{"compound": "Sc3BC3", "space_group": "P4/mmm, no. 123", "method": "HSE", "atomic volume [A^3/atom]": 12}
{"compound": "PtCe", "space_group": "Cmcm, no. 63", "method": "revTPSS", "atomic volume [A^3/atom]": 23, "observed": "volume = 23.78 Å³/atom (diffraction)"}
{"compound": "NiAs-type scandium monotelluride", "space_group": "P6_3/mmc, no. 194", "method": "GGA-PBEsol", "atomic volume [A^3/atom]": 25}
{"compound": "In3PtCa3Si2", "space_group": "P-62m, no. 189", "method": "r²SCAN", "atomic volume [A^3/atom]": 22}
{"compound": "CdTl3K3I8", "space_group": "R-3m, no. 166", "method": "r2SCAN+rVV10", "atomic volume [A^3/atom]": 44}
{"compound": "Zr2In2N", "space_group": "R-3m", "method": "HSE", "atomic volume [A^3/atom]": 19}
{"compound": "Mg4Te3Se", "space_group": "P-4m2, no. 115", "method": "r2SCAN+rVV10", "atomic volume [A^3/atom]": 31}
{"compound": "In2AuCuTe4", "space_group": "I-4, no. 82", "method": "r2SCAN+rVV10", "atomic volume [A^3/atom]": 31}
{"compound": "PbTi2Si3", "space_group": "Pmmn, no. 59", "method": "r²SCAN", "atomic volume [A^3/atom]": 17}
{"compound": "IrAuO2", "space_group": "P6_3/mmc, no. 194", "method": "LDA+U", "atomic volume [A^3/atom]": 13}
{"compound": "LuSi", "space_group": "Cmcm", "method": "GGA-PBE", "atomic volume [A^3/atom]": 20}
{"compound": "ZnRu5Si4", "space_group": "P4/mmm, no. 123", "method": "r²SCAN", "atomic volume [A^3/atom]": 13}
{"compound": "NbTlCs2S4", "space_group": "C2/m, no. 12", "method": "r2SCAN+rVV10", "atomic volume [A^3/atom]": 33}
{"compound": "Mn3OF8", "space_group": "Cc", "method": "r2SCAN+U", "atomic volume [A^3/atom]": 12}
{"compound": "SnGe2Si5", "space_group": "P3m1, no. 156", "method": "MS1", "atomic volume [A^3/atom]": 22}
{"compound": "C16H11Cl2CuN3O2", "space_group": "P-1, no. 2", "method": "r2SCAN+rVV10", "atomic volume [A^3/atom]": 11}
{"compound": "CuHg2BSe2S2", "space_group": "C2", "system": "1 + 1 superlattice", "method": "r²SCAN", "atomic volume [A^3/atom]": 21}
{"compound": "Cd2MgCaBa2P2As2", "space_group": "Cm, no. 8", "method": "r²SCAN", "atomic volume [A^3/atom]": 26}
{"compound": "CuBa4N3", "space_group": "P2/c, no. 13", "method": "r²SCAN", "atomic volume [A^3/atom]": 24}
{"compound": "PbAgNa2F8", "space_group": "Cmmm, no. 65", "method": "r²SCAN", "atomic volume [A^3/atom]": 15}
{"compound": "Sc2SrS3", "space_group": "P-3m1, no. 164", "method": "r²SCAN", "atomic volume [A^3/atom]": 20}
{"compound": "AlCu2Ta", "space_group": "Fm-3m, no. 225", "method": "EAM (force field)", "atomic volume [A^3/atom]": 14}
{"compound": "Au2SrSi2", "space_group": "I4/mmm, no. 139", "method": "r²SCAN", "atomic volume [A^3/atom]": 21, "observed": "volume = 19.36 Å³/atom (diffraction)"}
{"compound": "CuCo2Hf", "space_group": "P4/mmm, no. 123", "method": "GGA-PBEsol", "atomic volume [A^3/atom]": 12}
{"compound": "ZnCuNiTi", "space_group": "F-43m, no. 216", "method": "r2SCAN-L", "atomic volume [A^3/atom]": 13}
{"compound": "strontium indium oxide", "space_group": "Ama2, no. 40", "system": "biaxially strained by -0.75% in the (001) plane", "method": "PET-OMAD-S+D3(BJ) (machine-learned potential)", "atomic volume [A^3/atom]": 17, "observed": "unstrained SrIn2O4 (Pnma): volume = 13.10 Å³/atom (diffraction)"}
{"compound": "GaAuAgSc", "space_group": "F-43m, no. 216", "method": "r²SCAN", "atomic volume [A^3/atom]": 18}
{"compound": "Ru3As7P5", "space_group": "P1", "system": "+1% uniaxial strain along [010]", "method": "PET-MAD-S 1.6 (machine-learned potential)", "atomic volume [A^3/atom]": 18}
{"compound": "ZnHgSeTe", "space_group": "I2_12_12_1, no. 24", "system": "at 8 GPa", "method": "r2SCAN+SOC", "atomic volume [A^3/atom]": 25}
{"compound": "SnZn2SiAs4", "space_group": "I-42m, no. 121", "method": "r²SCAN", "atomic volume [A^3/atom]": 23}
{"compound": "Ir3V2Nb", "space_group": "P4/mmm, no. 123", "method": "r²SCAN", "atomic volume [A^3/atom]": 14}
{"compound": "CuPd6Pt", "space_group": "P4/mmm, no. 123", "method": "r²SCAN", "atomic volume [A^3/atom]": 15}